Computed values

Ga2BaPo4 [I422, tetragonal] by PBEsol, harmonic => vibrational entropy at 298 K (PBEsol) 359.1 J/(mol K), PBEsol-calculated frequency of the lowest-lying cell-doubling phonon (negative for an unstable mode) 22 cm-1, PBEsol maximum zone-center phonon frequency without the nonanalytic term 196 cm-1, average phonon frequency (PBEsol) 89 cm-1, phonon zero-point energy (ZPE) with the PBEsol functional 16.6 meV atom⁻¹, PBEsol first phonon gap edge ratio (upper/lower, 1 if gapless) 1.41
AlN [F-43m, cubic] by PBEsol => orientation-averaged linear thermal expansion coefficient αL(300 K) 3.082 ppm/°C, Grüneisen constant γ at room temperature 0.773, constant-pressure heat capacity at room temperature 30.58 J/(mol K), S(298.15 K) 20.62 J/(mol K) [observed: AlN (P63mc): linear thermal expansion coefficient = 4.4 10⁻⁶/K (ceramic, approximate); AlN (hexagonal, P63mc): standard entropy = 20 J/(mol K) (298.15 K); AlN (wurtzite, P63mc): heat capacity = 30 J/(mol K) (300 K)]
LaLiS2 [P3m1, trigonal] by a learned potential, harmonic, at constant volume, on a structure that the potential relaxed and DFT didn't => MLIP harmonic CV(298 K) 91.2 J/(mol K)
Pd3Lu3SbAs2 [P-62m, hexagonal] by PBEsol, quasi-harmonic to first order, at constant pressure, with the electrons' part, if any => heat capacity at constant pressure at 300 K by PBEsol 223.2 J/(mol K)
Bi3Sc4Sb [Pm-3m, cubic] by PET-OMAD-S (machine-learned potential) => orientation-averaged linear thermal expansion coefficient αL(300 K) 14.45 ppm/°C, Grüneisen constant γ at room temperature 1.778, constant-pressure heat capacity at room temperature 195.84 J/(mol K), S(298.15 K) 312.16 J/(mol K)
W2Ta [P-3m1, trigonal] by PBEsol, quasi-harmonic to first order, at constant pressure => heat capacity at constant pressure at 300 K by PBEsol 72.6 J/(mol K)
epsilon-FeO2H by a learned potential, quasi-harmonic to first order, at constant pressure, on a structure that the potential relaxed and DFT didn't => heat capacity at constant pressure at 300 K by a learned potential 61.2 J/(mol K) [observed: FeO2H (Pnma): heat capacity = 73.88 J/(mol K) (powder, 296 K, Debye-Einstein fit to the calorimetric data of Majzlan et al.)]
c-BN by PBEsol => orientation-averaged linear thermal expansion coefficient αL(300 K) 1.650 ppm/°C, Grüneisen constant γ at room temperature 0.834, constant-pressure heat capacity at room temperature 16.216 J/(mol K), S(298.15 K) 6.616 J/(mol K) [observed: linear thermal expansion coefficient = 3.5 10⁻⁶/K (cubic), heat capacity = 14.9 J/(mol K) (cubic, 300 K); BN (phase not stated): standard entropy = 14.8 J/(mol K) (298 K)]
SnAu2Y [Fm-3m, cubic] by PBEsol => lowest zone-center optical phonon frequency (negative if imaginary) 73.76 cm-1, orientation-averaged linear thermal expansion coefficient αL(300 K) 14.94 ppm/°C, Grüneisen constant γ at room temperature 2.369, constant-pressure heat capacity at room temperature 102.04 J/(mol K), S(298.15 K) 201.92 J/(mol K)
IrRbTe2 [R-3m, rhombohedral], temperature: 300 by self-consistent phonons (a learned potential corrected by r²SCAN+rVV10, on DFT's structure as the potential relaxed it when warm) => vibrational free energy F_vib at room temperature (SCPH, r²SCAN-corrected ML potential) -48.9 meV atom⁻¹, vibrational entropy at room temperature from SCPH with an r2SCAN-corrected machine-learning potential 165.2 J/(mol K), temperature above which the structure is dynamically stable by SCPH with a machine-learning potential corrected to r2SCAN 0.0 K
NiSc [Pm-3m, cubic], pressure: 12 GPa by PET-OMAD-S (machine-learned potential) => orientation-averaged linear thermal expansion coefficient αL(300 K) 8.340 ppm/°C, Grüneisen constant γ at room temperature 1.423, constant-pressure heat capacity at room temperature 46.86 J/(mol K), S(298.15 K) 62.00 J/(mol K)
HfSn3O8 [Immm] by PBEsol => orientation-averaged linear thermal expansion coefficient αL(300 K) 3.167 ppm/°C, Grüneisen constant γ at room temperature 0.727, constant-pressure heat capacity at room temperature 228.2 J/(mol K), S(298.15 K) 227.0 J/(mol K)
LiH [Fm-3m] by LDA (remark: doubtful) => orientation-averaged linear thermal expansion coefficient αL(300 K) 25.41 ppm/°C, Grüneisen constant γ at room temperature 1.073, constant-pressure heat capacity at room temperature 26.64 J/(mol K), S(298.15 K) 17.248 J/(mol K) [observed: linear thermal expansion coefficient = 36.5 10⁻⁶/K (300 K, quoted in Table 2), heat capacity = 27.9 J/(mol K) (298.15 K), standard entropy = 20 J/(mol K) (298.15 K, evaluated compilation)]
AlO3H3 [R3c, rhombohedral] by r²SCAN+rVV10, harmonic => phonon zero-point energy computed with the r2SCAN functional 185.9 meV atom⁻¹, phonon entropy at 298 K calculated with r2SCAN 66.5 J/(mol K), lattice specific heat at 298 K in the harmonic approximation (r2SCAN) 87.5 J/(mol K) [observed: AlO3H3 (hydrargillite, P21/c): heat capacity = 93.08 J/(mol K); Al2O3(H2O)3 (gibbsite/bayerite, P21/c): standard entropy = 136.9 J/(mol K) (298.15 K)]
CaTh3As4 [Pm-3m], element: Th by PBEsol, harmonic => PBEsol first phonon gap edge ratio (upper/lower, 1 if gapless) 1.1, phonon zero-point energy (ZPE) with the PBEsol functional 25.4 meV atom⁻¹, vibrational entropy at 298 K (PBEsol) 304.0 J/(mol K), normalized first moment of the Th partial phonon DOS (PBEsol) 94 cm-1, average force constant of the Th atoms from DFT-PBEsol 139 N/m, one-dimensional root mean square displacement of thorium atoms at 0 K (PBEsol) 0.0299 Å
IrLi [P-6m2, hexagonal] by PET-OMAD-S (machine-learned potential) => S(298.15 K) 55.76 J/(mol K)
SiC [P3m1, trigonal] by PET-OMAD-S (machine-learned potential) => S(298.15 K) 18.544 J/(mol K) [observed: SiC (hexagonal α, P63mc): standard entropy = 16.48 J/(mol K) (298 K)]
Ca2NCl [R-3m] by PBEsol => S(298.15 K) 101.68 J/(mol K)
Sr [Im-3m] by PET-OMAD-S (machine-learned potential) => orientation-averaged linear thermal expansion coefficient αL(300 K) 31.80 ppm/°C, Grüneisen constant γ at room temperature 1.381, constant-pressure heat capacity at room temperature 25.64 J/(mol K), S(298.15 K) 52.87 J/(mol K) [observed: Sr (Fm-3m): Grüneisen parameter = 0.9, standard entropy = 55.7 J/(mol K) (single crystal, 298.15 K); Sr (fcc, Fm-3m): linear thermal expansion coefficient = 23 10⁻⁶/K (293 K); Sr (α, Fm-3m): heat capacity = 26.4 J/(mol K) (300 K)]
BaLiSb [P63/mmc, hexagonal] by PET-OMAD-S (machine-learned potential) => lowest zone-center optical phonon frequency (negative if imaginary) 62.38 cm-1, orientation-averaged linear thermal expansion coefficient αL(300 K) 19.27 ppm/°C, linear thermal expansivity normal to the c-axis at room temperature 22.88 ppm/°C, c-axis coefficient of thermal expansion (CTE) at room temperature 12.04 ppm/°C, Grüneisen constant γ at room temperature 1.368, constant-pressure heat capacity at room temperature 72.18 J/(mol K)
Cd(IO3)2 [P21] by a learned potential, harmonic, on a structure that the potential relaxed and DFT didn't => MLIP ratio of the top to the bottom of the first phonon gap (1 if gapless) 1.18, ZPE (MLIP) 62.9 meV atom⁻¹, vibrational entropy at 298 K from a machine-learning potential 221.4 J/(mol K)
Ba4CdZnP4 [Cm] by a learned potential, harmonic, at constant volume, on a structure that the potential relaxed and DFT didn't => MLIP harmonic CV(298 K) 237 J/(mol K)
LiLuO2 [I41/amd] by PBEsol => lowest zone-center optical phonon frequency (negative if imaginary) 119.8 cm-1, orientation-averaged linear thermal expansion coefficient αL(300 K) 8.882 ppm/°C, Grüneisen constant γ at room temperature 0.788, constant-pressure heat capacity at room temperature 82.84 J/(mol K), S(298.15 K) 90.92 J/(mol K)
NaI [Fm-3m] by PBEsol => orientation-averaged linear thermal expansion coefficient αL(300 K) 41.90 ppm/°C, Grüneisen constant γ at room temperature 1.739, constant-pressure heat capacity at room temperature 52.16 J/(mol K), S(298.15 K) 97.72 J/(mol K) [observed: linear thermal expansion coefficient = 48 10⁻⁶/K (NaCl type), Grüneisen parameter = 1.74, heat capacity = 52.09 J/(mol K) (298 K), standard entropy = 98.53 J/(mol K) (298 K)]